Calculated properties

We ran r2SCAN on Re4MnC2 (space group P-3m1) and found that its highest magnetic moment on any atom is 3.55 μ_B, its net magnetization is 0.00 T, its absolute spin polarisation at the Fermi level is 0.0 % and its energy of the lowest non-ferromagnetic order relative to the ferromagnetic state is -88 meV per magnetic atom. When Fe3CrO6 (space group R32, no. 155) is calculated with r²SCAN+U, the highest magnetic moment on any atom is 3.92 μ_B, the net magnetization is 0.00 T and the energy of the lowest non-ferromagnetic order relative to the ferromagnetic state is -172 meV per magnetic atom. We ran r2SCAN on Zr2TiVO8 (space group I-42m, no. 121) and found that its highest magnetic moment on any atom is 0.71 μ_B, its net magnetization is 0.09 T and its energy of the lowest non-ferromagnetic order relative to the ferromagnetic state is 1 meV per magnetic atom. We ran r2SCAN on ZrCrGe (space group P4/nmm, no. 129) and found that its highest magnetic moment on any atom is 3.10 μ_B, its net magnetization is 0.00 T, its absolute spin polarisation at the Fermi level is 0.0 % and its energy of the lowest non-ferromagnetic order relative to the ferromagnetic state is -413 meV per magnetic atom. We ran r2SCAN on MgMn2F6 (space group C2/m, no. 12) and found that its highest magnetic moment on any atom is 4.23 μ_B, its net magnetization is 0.52 T and its energy of the lowest non-ferromagnetic order relative to the ferromagnetic state is -16.4 meV per magnetic atom. We ran r2SCAN on Ba3EuBr4F4 (space group P4mm, no. 99) and found that its highest magnetic moment on any atom is 6.81 μ_B, its net magnetization is 0.28 T and its energy of the lowest non-ferromagnetic order relative to the ferromagnetic state is 0.0 meV per magnetic atom. When MoFe2B4 (space group Immm, no. 71) is calculated with PBE, the highest magnetic moment on any atom is 1.03 μ_B, the net magnetization is 0.00 T, the absolute spin polarisation at the Fermi level is 0.0 % and the energy of the lowest non-ferromagnetic order relative to the ferromagnetic state is -16 meV per magnetic atom. We ran r2SCAN on HfCoAs2 (space group P-3m1, no. 164) and found that its highest magnetic moment on any atom is 0.96 μ_B, its net magnetization is 0.19 T, its absolute spin polarisation at the Fermi level is 38 % and its energy of the lowest non-ferromagnetic order relative to the ferromagnetic state is 20 meV per magnetic atom. When crednerite CuMnO2 is calculated with PBE, the highest magnetic moment on any atom is 3.11 μ_B, the net magnetization is 0.00 T and the energy of the lowest non-ferromagnetic order relative to the ferromagnetic state is -83 meV per magnetic atom. Experimentally, it has an ordered moment of 3.03 μB (for Mn, 4 K, neutron powder diffraction). When Ba2CuNiO4 (space group I-42m, no. 121) is calculated with PBE, the highest magnetic moment on any atom is 0.32 μ_B, the net magnetization is 0.05 T, the absolute spin polarisation at the Fermi level is 74 % and the energy of the lowest non-ferromagnetic order relative to the ferromagnetic state is 5 meV per magnetic atom. When Mn2O3 (space group C2/c, no. 15) is calculated with r²SCAN+U, the highest magnetic moment on any atom is 3.29 μ_B, the net magnetization is 0.00 T and the energy of the lowest non-ferromagnetic order relative to the ferromagnetic state is -14.7 meV per magnetic atom. As measured, Mn2O3 (Pbca) has an ordered moment of 3.1 μB (for Mn, 2 K, neutron powder diffraction). When LiGdW2O8 (space group P2/c) is calculated with HSE06, the highest magnetic moment on any atom is 6.87 μ_B, the net magnetization is 0.00 T and the energy of the lowest non-ferromagnetic order relative to the ferromagnetic state is 0.0 meV per magnetic atom.